Calculated properties

Calculations on Zn18NiW17N36 in P3m1 with DFT (r2SCAN) yield an atomic volume of 9.8 Å³ per atom. With PET-OMat-S (machine-learned potential), we obtain for C2Cr2GaSnV2 in P-3m1 (2/2 superlattice) an atomic volume of 12.5 Å³ per atom. With SOGGA, we obtain for As3Nb4Rh4Sb in P-43m an atomic volume of 17.6 Å³ per atom. Calculations on CsCl-type lanthanum phosphide with MS0 yield an atomic volume of 24.1 Å³ per atom. Experiment gives LaP (Fm-3m) a volume of 27.18 Å³/atom (diffraction). With r2SCAN+rVV10, we obtain for marcasite-type nickel diselenide in Pnnm an atomic volume of 17.6 Å³ per atom. In experiments on NiSe2 (Pa-3), the volume is 17.67 Å³/atom (diffraction). With DFT (r2SCAN), we obtain for sodium germanide in C2/c an atomic volume of 24.6 Å³ per atom. Calculations on Co2NbRh in P4/mmm with DFT (r2SCAN) yield an atomic volume of 13.0 Å³ per atom. With DFT (r2SCAN), we obtain for CaGe2HfO7 in C2 an atomic volume of 13.3 Å³ per atom.